Bromine
Ionization energy: 11.81 eV

Krypton
Ionization energy: 14.00 eV

Rubidium
Ionization energy: 4.18 eV

Strontium
Ionization energy: 5.69 eV

Yttrium
Ionization energy: 6.22 eV

Zirconium
Ionization energy: 6.63 eV